Computed values

Crystal  Symmetry  System  Functional  Mean atomic volume [Å³ per atom]  experiment
AlAgPtPd  P4mm, #99  -  r²SCAN  15.1  -
FeZr6P2  P-62m, #189  -  r²SCAN  18.7  -
C5H9GdN2O8  C222_1, #20  -  r2SCAN+rVV10  10.5  volume = 10.56 Å³/atom (296 K, diffraction)
Pb7S2Se2Te3  C2/m, #12  -  LDA  28.9  -
ZnCd3O4  P-43m, #215  -  vdW-DF2  16.6  -
Al5Zr3  I4/mmm, #139  -  r²SCAN  18.2  -
Ag2CuTa4  Cmmm, #65  -  r2SCAN+rVV10  16.5  -
Hf4TiMo  Amm2  at 4 GPa  r²SCAN  19.7  -
Co5Si  Cmmm, #65  -  PBEsol  10.3  -
RaCa2C2O6F2  Cmcm, #63  -  r²SCAN  13.6  -
AlCu  P6/mmm, #191  -  r²SCAN  14.9  AlCu (C2/m): volume = 14.03 Å³/atom (diffraction)
Mn4MoNb  F-43m, #216  -  r²SCAN  14.2  -
Ta2W2S5Te3  P3m1, #156  -  r2SCAN+D3(BJ)  21.3  -
pyroxmangite (MnSiO3)  -  -  r2SCAN+U  11.6  volume = 11.60 Å³/atom (diffraction)
MoSnGdI7O24  P1, #1  -  r2SCAN+rVV10  15.4  -
Al2RhCo  Fm-3m, #225  -  r²SCAN  12.5  -
Fe2Pd5  C2/c  -  r²SCAN  14.4  -
Ba2NpZrO6  C2/m  -  r²SCAN  15.9  -
D022 VNi3  I4/mmm  -  r2SCAN+rVV10  10.8  volume = 11.31 Å³/atom (diffraction)
VCsTe2  C2/c, #15  -  r²SCAN  41.5  -
SnPt2BaSb  P4/nmm, #129  -  r²SCAN  24.1  -
GaIr6Ta  Fm-3m, #225  -  r²SCAN  14.5  -
Ti12Zn3Ga  P4/mmm  -  r²SCAN  16.1  -
SiS  Pnma, #62  -  r2SCAN+rVV10  19.2  -
Pm2LaRb3Te6  C2/m, #12  -  r2SCAN+rVV10  39.1  -
Ag2InF6  P42/mnm  -  r²SCAN  15.1  -
NbTi4N5  I4/mmm, #139  -  r²SCAN  9.8  -
NbCaNa2F8  I-4m2, #119  -  r²SCAN  12.3  -
YLa2CaAs4  P2/m, #10  -  r2SCAN+rVV10  27.4  -
SnCa6SiO2  P4/mmm, #123  -  r²SCAN  21.7  -
Rh2TiV3  P4mm, #99  -  optB88-vdW  14.0  -
Cu2BeSiSe4  Amm2, #38  -  r²SCAN  19.8  -